| Crystal | Space group | System | Functional | Remark | Result | measured |
|---|---|---|---|---|---|---|
| ScAgO₃ | Pm-3m | - | LAK | doubtful: it includes the strain energy of another functional's geometry | heat of formation -0.91 eV per atom | - |
| NiAsSe | P2₁3 | - | PBE | - | magnetic moment 0.00 μ_B/atom | - |
| NaBO2 | P21/c | - | r2SCAN | - | magnetic moment 0.00 μ_B/atom | - |
| wurtzite AlN | P63mc | - | PBE+D3(BJ) | - | direction-averaged hole mass mh (harmonic mean) 0.668 m_e | - |
| Ti2CBr2 | R-3m | - | r²SCAN+rVV10 | - | heat of formation -1.28 eV per atom | - |
| C54 TiGe₂ | - | (0 1 0) face, 10.7 Å slab | r²SCAN+rVV10 | - | computed electronic band gap 0.00 eV | bulk TiGe2 (Fddd): band gap 0 eV (metallic, no gap) |
| Cs3CoSe3 | P-1 | - | r²SCAN+rVV10 | - | magnetic moment 0.00 μ_B/atom | - |
| PdSeCl | C2/m | - | r²SCAN+rVV10 | - | heat of formation -0.53 eV per atom | - |
| Mg2In2Te5 | P-3m1 | - | r²SCAN with independent particles and rev-vdW-DF2's gap, where absorption reaches 1 per μm | by direct transitions alone, 0.49 eV above the indirect gap | photon energy at which the absorption coefficient reaches 1 μm⁻¹ 0.80 eV | - |
| ScAl₃ | Pm-3m | cell parameters taken from RhAl₃ | r2SCAN | - | B0 182 GPa | unstrained ScAl3 (L1_2, Pm-3m): bulk modulus 99 GPa (298 K) |
| CdAl₂S₄ | I-42m | - | HSEsol | - | magnetic moment 0.00 μ_B/atom | - |
| K₂PtS₂ | Immm | - | r²SCAN+rVV10 | - | volume per atom 23.6 Å^3/atom | volume 23.82 Å³/atom (diffraction) |
| NiAl₃ | Cmcm | - | r2SCAN | - | shear modulus G 53 GPa; Young's modulus E 139 GPa | NiAl3 (Pnma): Young's modulus 138 GPa (single crystal, whisker, along its axis, median) |
| RbScSi | P4/nmm | - | HSE06 | - | computed lowest direct bandgap 1.35 eV | - |
| CaAlBO₄ | I-4 | - | HSE06 | - | computed electronic band gap 7.27 eV | - |
| NaAlTe₂ | Pna2₁ | - | r²SCAN+rVV10 | - | pressure dependence of the mean index of refraction d⟨n⟩/dP 113.60 10⁻³ per GPa; largest stress-optical coefficient 74.1 per TPa; maximum M2 (longitudinal acoustic mode) 121.06 10⁻¹⁵ s³/kg; maximum Brillouin figure of merit n⁷p²/(ρv) 1493.8 10⁻⁹ m² s/kg | - |
| LuY₃H₆ | F-43m | - | r2SCAN | - | magnetic moment 0.12 μ_B/atom | - |
| Ti₅Te₄ | I4/m | - | r²SCAN+rVV10 | - | ρ_calc 6.34 g cm⁻³; energy above the lowest-energy combination of other phases -71 meV per atom; cohesive energy (E_coh) 4.64 eV per atom | - |
| SrO | P6₃/mmc | - | HSE06 | - | heat of formation -2.67 eV per atom | SrO (Fm-3m): formation enthalpy -592 kJ/mol (298 K, Kubaschewski thermochemical tables) |
| D024 TiPd₃ | - | - | PBEsol, Reuss's bound at 300 K | - | PBEsol Reuss bulk modulus KR at 300 K 197.9 GPa | - |
| K₂WTcO₆ | R-3m | transition: Néel | r²SCAN linear response, Monte Carlo | - | AFM transition temperature T_N from linear-response Jij 495 K | - |
| T2-MgAl2C2 | P-3m1 | at 8 GPa | PBE | - | volume per atom 11.0 Å^3/atom | MgAl2C2 (P-3m1) at ambient pressure: volume 11.49 Å³/atom (298 K, diffraction) |
| Ti₂Li | P6₃/mmc | - | PBE | doubtful: it includes the strain energy of another functional's geometry | heat of formation 0.40 eV per atom | - |
| Li₂AgPb | F-43m | - | PBEsol | - | D(E) averaged from about 0.2 eV below to about 0.2 eV above EF 0.264 states/eV per atom; average Fermi velocity 10.23 10⁵ m/s; Voigt–Reuss–Hill shear modulus 19.72 GPa; Hill Young's modulus EH 52.03 GPa; elastic constant C11 56.47 GPa; elastic constant C12 43.64 GPa | - |
| Li₂Mn₂OSe₂ | I4/mmm | - | r²SCAN+rVV10 | - | maximum local magnetic moment 3.94 Bohr magnetons; volume magnetization μ0M 0.00 T; magnetic energy difference ΔE = E_other − EFM (lowest-energy other order) -164 meV per magnetic atom | - |
| wurtzite InN | P63mc | -0.5% uniaxial strain along [0001] | PBE+D4 | - | elastic strain energy 0.238 meV per atom; stress along the uniaxial loading direction (positive for tension) -0.826 GPa | - |
| D022 TiAl₃ | - | at p = 9 GPa | PBE | without LO-TO splitting | highest-frequency Γ mode without LO–TO splitting 381 cm^-1 | - |
| zircon-type LuPO4 | I41/amd | - | PBEsol | - | elastic constant C33 381.6 GPa; elastic constant C44 81.55 GPa; Poisson's ratio (Voigt–Reuss–Hill average) 0.301; vL (polycrystal) 6.231 km s⁻¹; speed of sound (shear waves, polycrystal) 3.326 km s⁻¹; Debye temperature (elastic) 490.7 K | C33 382 GPa (Brillouin scattering), C44 84.6 GPa (Brillouin scattering), Poisson's ratio 0.31 (Hill average of elastic constants measured by Brillouin scattering), longitudinal speed of sound 6.396 km/s (single crystal, Hill average of earlier measured single-crystal elastic constants), transverse speed of sound 3.35 km/s (as a Hill average, from the elastic constants), Debye temperature 495 K (as a Hill average, from the elastic constants) |
| Y₆C₃I₇ | Cm | - | r²SCAN+rVV10, from the Fermi surface | - | direction-averaged plasma frequency 1.22 eV | - |
| LiZnVO₄ | Cmcm | - | r2SCAN | - | ion-clamped dielectric constant 4.03; wavenumber of the lowest optical phonon at the Γ point 111 cm^-1; wavenumber of the highest vibrational mode at the Brillouin zone center with TO–LO splitting 960 cm^-1; lowest polar phonon frequency 142 cm^-1; birefringence in the static limit 0.98 | - |
| TiMnNiSb | P4/nmm | - | r²SCAN+rVV10 | - | volume per atom 14.9 Å^3/atom | - |
| Pb2HgO2F2 | C2/m | - | r²SCAN+rVV10 | - | wavenumber of the lowest optical phonon at the Γ point 43 cm^-1; wavenumber of the highest vibrational mode at the Brillouin zone center with TO–LO splitting 650 cm^-1; minimum principal static dielectric constant εs,min 8.07 | - |